- C40H24F4N2O8Rh2 in No. 2: r²SCAN+rVV10 shifted to the HSE06 gap calculated E_onset − E_g 0.00 eV, threshold energy for direct absorption of 10 per micrometer 2.08 eV, ideal PCE at 0.5 μm absorber thickness (direct transitions only) 13.6 %
- B4 magnesium selenide, (21-30)-oriented surface, outermost layer MgSe, subsurface MgSe, from the bulk band edges: r²SCAN+rVV10 CBM depth below vacuum 3.26 eV
- Ho4Ir7Ge6 in Im-3m: r2SCAN ε′(633 nm) 21, imaginary part of the dielectric function at 633 nm 16
- open-framework elemental silicon (Si24) in No. 63, +1.6% uniaxial deformation along [010]: GFN1-xTB (tight binding) (remark: without LO-TO splitting) highest phonon wavenumber at q = 0 (without LO–TO splitting) 465 cm-1 [experimental value: unstrained Si (Fd-3m): highest zone-centre phonon 521 cm⁻¹ (at room temperature, by Raman spectroscopy)]
- C12H20N6O8S2Zn in C2/m: r²SCAN+rVV10 VB1–VB2 splitting 0.03 eV
- Pb4Sn2S3Te3 in No. 156, lithium substitutional on tin (Li_Sn) (next to 3 S and 3 Te), 1-in-6 replacement: r2SCAN substitutional energy -1.33 eV
- KCoI3 in No. 194: r²SCAN+U+rVV10 net magnetic moment μ 0.00 μB per atom
- CrFe5Pd2 in I4/mmm, on the lattice of CrFe5Cu2: PBEsol (remark: doubtful) net magnetic moment μ 0.78 μB per atom
- KAuS2 in No. 127: SevenNet-0 (machine-learned potential) G_VRH 7.22 GPa, aggregate Young's modulus Y (VRH) 18.93 GPa, single-crystal elastic constant C11 23.90 GPa, single-crystal elastic constant C12 11.55 GPa, single-crystal elastic constant C13 6.43 GPa, single-crystal elastic constant C33 61.73 GPa
- Ba3MgTa2O9 (barium magnesium tantalum oxide) in No. 164: r2SCAN phonon contribution to the Helmholtz free energy (T = 50 K) 58 meV atom⁻¹, phonon contribution to the Helmholtz free energy (T = 100 K) 56 meV atom⁻¹, phonon contribution to the Helmholtz free energy (T = 200 K) 44 meV atom⁻¹, phonon contribution to the Helmholtz free energy (T = 298 K) 24 meV atom⁻¹, phonon contribution to the Helmholtz free energy (T = 600 K) -74 meV atom⁻¹, phonon contribution to the Helmholtz free energy (T = 1000 K) -261 meV atom⁻¹
- MgRh2Sb in Fm-3m: r2SCAN slope of ln(magnetic moment) vs. ln(volume) 2.49, bulk modulus 155 GPa
- MnRhTiS4 in No. 8: r2SCAN magnetization 0.39 T, spin polarization at the Fermi level -92 %
- YCuZnGa2 in No. 119: r2SCAN interband imaginary permittivity ε″ at 3 eV 11, interband imaginary permittivity ε″ at 5 eV 10
- Sr2YAlTe5 in No. 36, tellurium vacancy (V_Te), on the 4a site, fractional coordinates 0, 0.5, 0.42: HSE06 (remark: further charges may be stable) ε(2+/0) − E_v 0.84 eV, E_c − ε(2+/0) 0.93 eV
- CdZnTe2 in No. 156, cadmium vacancy (V_Cd): r²SCAN+rVV10 with HSE06 band edges number of unpaired electrons in the -1 charge state 1, number of unpaired electrons in the -2 charge state 0.00
- Sr2ScPd3As4 in No. 115: r2SCAN bare plasma frequency ω_pl 2.99 eV, square root of the mean-square Fermi velocity 4.34 ×10⁵ m/s, bulk resistivity × electron mean free path 28.4 ×10⁻¹⁶ Ω m², ħω_p,min 1.16 eV, maximum plasma energy ħω_p 3.57 eV, product of resistivity and electron mean free path along the most favourable axis 20.8 ×10⁻¹⁶ Ω m²